DFT results

r2SCAN+rVV10 gives Cl<sub>2</sub>H<sub>2</sub>Th (R-3m) an energy above hull of 19 meV/atom, a cohesive energy of 4.28 eV/atom, a density of 5.30 g/cm³ and a formation energy with spin-orbit coupling of -1.548 eV/atom. HSE06 gives CuMg<sub>31</sub>O<sub>32</sub> (Pm-3m) a computed band gap of 3.35 eV. SOGGA11 gives BaPtGe3 (I4mm) a computed band gap of 0.00 eV. strained cells' stresses (r2SCAN+rVV10) predicts that BiGa<sub>2</sub>S<sub>4</sub> (P4/nnc) has a longitudinal modulus, as AMSET was given it of 58 GPa. r2SCAN gives Ge<sub>2</sub>HoIr (Immm) (at 600 K) (remark: metallic, and in good metals electrons carry most of the heat; the lattice part leaves out scattering by electrons, so may be too high) a lattice thermal conductivity (a) of 2.5 W/(m K), a lattice thermal conductivity (b) of 2.6 W/(m K) and a lattice thermal conductivity (c) of 1.6 W/(m K). HSE06 gives Mn<sub>3</sub>O<sub>8</sub>Pd (R-3m) a computed band gap of 3.03 eV. r2SCAN with HSE06 band edges gives a carbon dopant on an arsenic site (C<sub>As</sub>) in AsRh<sub>2</sub>SbTi<sub>2</sub> (Pm) (site 1a at 0.25 0 0.24, in the growth that favours it most) (remark: further charges may be stable) a formation energy with Fermi level at valence band top (charge +1) of 4.57 eV, a formation energy with Fermi level at valence band top (charge 0) of 4.79 eV and a formation energy with Fermi level at valence band top (charge -1) of 5.00 eV. r2SCAN predicts that O<sub>5</sub>Ra<sub>4</sub>Rb (C2/m) has a magnetisation of 0.050 T and a spin polarisation at Fermi level of -100 %. r2SCAN gives CNb<sub>3</sub>Zn (Cmcm) a mean interband ε2 from 800 to 2500 nm of 32. r2SCAN gives BrS<sub>4</sub>Sb<sub>2</sub>Sc (C2/m) a hole mass (harmonic mean over directions) of 0.512 m_e. TPSS predicts that HfIr<sub>6</sub>Pt<sub>3</sub>Zr<sub>2</sub> (C2/m) has a density of states within about 0.4 eV of the Fermi level of 0.516 states/eV per atom. r2SCAN+SOC gives C49 HfSi2 (Cmcm) (at 4 GPa) a density of states within about 0.2 eV of the Fermi level of 0.212 states/eV per atom. r2SCAN predicts that chalcopyrite CuInTe<sub>2</sub> has a volume of 30.3 Å³ per atom. As measured, it has a volume of 29.33 Å³/atom (diffraction). HSE06 + SOC gives ilmenite-type CuO<sub>3</sub>V (R-3) a undoped Seebeck coefficient (a, 900 K) of -327 μV/K and a undoped Seebeck coefficient (c, 900 K) of 52 μV/K. r2SCAN+U predicts that Ag<sub>2</sub>Cl<sub>4</sub>Ni (Cmmm) has a net moment of 0.00 μB per atom. r2SCAN gives AsCu<sub>2</sub>LaSb (P4/nmm) a quadrupole coupling size (Sb) of 24.6 MHz, a highest NQR line (Sb) of 7.38 MHz, a field gradient Vzz (As) of -12.4 ×10²¹ V/m², a field gradient's asymmetry (As) of 0.00, a quadrupole coupling size (As) of 93.6 MHz and a highest NQR line (As) of 46.8 MHz. r2SCAN gives CsNaO<sub>8</sub>Os<sub>2</sub> (P-3m1) a mean electron mass of 13.00 electron masses. r2SCAN gives Co<sub>5</sub>Sn<sub>4</sub>Zr<sub>18</sub> (Pm) a magnetisation of 0.076 T and a spin polarisation at Fermi level of 11 %. r2SCAN+rVV10 with HSE06 band edges predicts that a sulfur vacancy defect (Vac<sub>S</sub>) in S<sub>2</sub>Sc<sub>2</sub>Te (Immm) (in the growth that favours it most) (remark: further charges may be stable) has a formation energy with Fermi level in mid gap of 1.98 eV. r2SCAN+D4 gives Ag<sub>2</sub>BiCl<sub>6</sub>Li (R3) a mean electron mass of 0.88 electron masses. r2SCAN gives Cd<sub>4</sub>F<sub>6</sub>O (P4<sub>2</sub>/nmc) a rms displacement along one axis at 298 K (Cd) of 0.088 Å, a rms displacement along one axis at 298 K (O) of 0.088 Å and a rms displacement along one axis at 298 K (F) of 0.107 Å. r2SCAN with the coupling to phonons predicts that MoScSi (Pnma) has a Sommerfeld coefficient γ in r2SCAN, with any correction for spin-orbit coupling of 4.24 mJ/(mol K²). r2SCAN+rVV10 predicts that CrTe<sub>6</sub>V<sub>2</sub> (C2/m) has a volume of 26.5 Å³ per atom. Boltzmann equation in r2SCAN+rVV10 gives Cd<sub>2</sub>HgTe<sub>3</sub> (Cc) a ratio of the best direction's lattice thermal conductivity to the worst's at 300 K by the Boltzmann equation in r2SCAN of 1.18, a lattice thermal conductivity in its worst direction at 300 K by the Boltzmann equation in r2SCAN of 0.80 W/(m K), a mean width of the phonons, as a share of their frequency, at 300 K by the Boltzmann equation in r2SCAN of 5.06 % and a mean lattice thermal conductivity at 300 K by the Boltzmann equation in r2SCAN of 0.87 W/(m K). r2SCAN+rVV10 gives I<sub>6</sub>K<sub>2</sub>Tc (P2<sub>1</sub>/c) an elastic constant (C11) of 19.7 GPa, an elastic constant (C12) of 10.2 GPa, an elastic constant (C13) of 13.4 GPa, an elastic constant (C22) of 19.1 GPa, an elastic constant (C23) of 12.5 GPa and an elastic constant (C33) of 20.8 GPa. AM05 predicts that Au<sub>4</sub>Si (Im-3m) has a density of states within about 0.2 eV of the Fermi level of 0.274 states/eV per atom. a learned potential gives non-crystalline SiAlYO<sub>x</sub>N<sub>y</sub> (Si:Al:Y = 86:7:7, O:N = 86:14) a density of 2.586 g/cm³, a number density of 72.008 atoms/nm³ and a mean coordination of the cations of 4.153. r2SCAN+U gives a La<sub>7</sub>Mo<sub>7</sub>O<sub>30</sub>(10-10) slab (R-3) (2 O (out of 5 O) termination above 2 O (out of 3 O), La (out of LaO), LaO, Mo, Mo (out of MoO), O, O (out of MoO), O (out of LaO), O, O (out of 3 O), 2 O, 3 O (out of 5 O) and LaMo, from the bulk band edges) a surface ionization energy of 5.09 eV. r2SCAN predicts that Zr4Ge3Si5 (Amm2) has a shear modulus of 92 GPa and a Young's modulus of 222 GPa. r2SCAN predicts that Mn<sub>3</sub>Se<sub>8</sub>Ta<sub>2</sub> (Pbam) has a states at the Fermi level of 0.20 per eV per atom. r2SCAN gives CaCl<sub>2</sub>Cu<sub>2</sub>O<sub>4</sub>Sr<sub>2</sub> (I4/mmm) a mean electron mass of 0.99 electron masses. HSE06 + SOC predicts that Ba<sub>8</sub>Bi<sub>4</sub>F<sub>2</sub>O (I4/mmm) has a undoped conductivity over relaxation time (a, 300 K) of 0.0016 ×10¹⁸ per Ω m s, a undoped conductivity over relaxation time (a, 600 K) of 0.14 ×10¹⁸ per Ω m s and a undoped conductivity over relaxation time (a, 900 K) of 0.79 ×10¹⁸ per Ω m s.